## TiPd3Zn2 (P4/mmm)
MACE-MPA-0 (machine-learned potential) results
ΔEf: -0.57 eV per atom

## Bi2Sb4Se4Te5 (Cm), sheet, 1 layer
N12 results
remark: doubtful: it includes the strain energy of another functional's geometry
ΔEf: -0.21 eV per atom

## IrGe (Pnma)
HSE06 hybrid DFT results
ΔEf: -0.45 eV per atom
measured: formation enthalpy = -66.2 kJ/mol (by direct synthesis calorimetry)

## Pb3HgSn2Te6 (Amm2)
DFT-LDA results
remark: doubtful: it includes the strain energy of another functional's geometry
ΔEf: -0.25 eV per atom

## Pd3Au2In2 (R-3m)
r2SCAN meta-GGA results
ΔEf: -0.38 eV per atom

## ZrPtIn5 (P4/mmm)
r2SCAN meta-GGA results
ΔEf: -0.37 eV per atom

## MgCd3Te4 (P-43m)
r2SCAN+rVV10 results
ΔEf: -0.64 eV per atom

## Co4Mn3CrS8 (P-4)
r2SCAN meta-GGA results
ΔEf: -0.75 eV per atom

## CsMgBiPo3 (P2_1/m)
r2SCAN+rVV10 results
ΔEf: -0.66 eV per atom

## Zr3Pd4As4 (I-42m)
PET-MAD-S 1.6 (machine-learned potential) results
ΔEf: -0.81 eV per atom

## Cr3Ir7 (C2/m)
r2SCAN meta-GGA results
ΔEf: -0.24 eV per atom

## BiSbOS2 (P4/nmm)
r2SCAN+D4 results
ΔEf: -0.77 eV per atom

## NiCoAs2S2 (P21)
r2SCAN meta-GGA results
ΔEf: -0.42 eV per atom

## MoZnInF6 (P312)
r2SCAN meta-GGA results
ΔEf: -2.38 eV per atom

## BaSrLaCa3 (I4/mmm)
DFT (PBEsol) results
ΔEf: 0.09 eV per atom

## YNiIn (C2/m)
PET-OMat-S (machine-learned potential) results
ΔEf: -0.49 eV per atom

## Li2SnF6 (lithium hexafluorostannate) (P312)
SCAN results
remark: doubtful: it includes the strain energy of another functional's geometry
ΔEf: -2.95 eV per atom

## Ru3Ir (P6_3/mmc)
DFT-LDA results
ΔEf: -0.05 eV per atom

## Sr3LuIrO6 (R-3c)
r2SCAN meta-GGA results
ΔEf: -2.77 eV per atom

## V3Fe2SiN (Fd-3m)
r2SCAN meta-GGA results
ΔEf: -0.67 eV per atom

## TlPbTiBr6 (P1)
r2SCAN+U+rVV10 results
ΔEf: -1.19 eV per atom

## NaZnP (P4/nmm)
r2SCAN meta-GGA results
ΔEf: -0.54 eV per atom

## YCo2Ga (R-3m)
r2SCAN meta-GGA results
ΔEf: -0.23 eV per atom

## W2Re3C5 (P-6m2)
r2SCAN meta-GGA results
ΔEf: 0.04 eV per atom

## CrNb2Se6 (P-1)
r2SCAN+rVV10 results
ΔEf: -0.88 eV per atom

## Ta3W3Mo2 (Immm)
r2SCAN meta-GGA results
ΔEf: -0.12 eV per atom

## Ca3MoO6 (C2/m)
HSE06 hybrid DFT results
ΔEf: -2.72 eV per atom

## TiSbTe4 (C2/m)
r2SCAN+rVV10 results
ΔEf: -0.41 eV per atom

## Sr2ThCu2S5 (C2/m)
MACE-MPA-0 (machine-learned potential) results
ΔEf: -1.54 eV per atom

## In6As5P (P31m)
r2SCAN+D3(BJ) results
remark: doubtful: it includes the strain energy of another functional's geometry
ΔEf: -0.36 eV per atom

## YNiSiN (P4/nmm)
r2SCAN meta-GGA results
ΔEf: -1.25 eV per atom

## AcPt2Pb (Pmma)
r2SCAN meta-GGA results
ΔEf: -0.89 eV per atom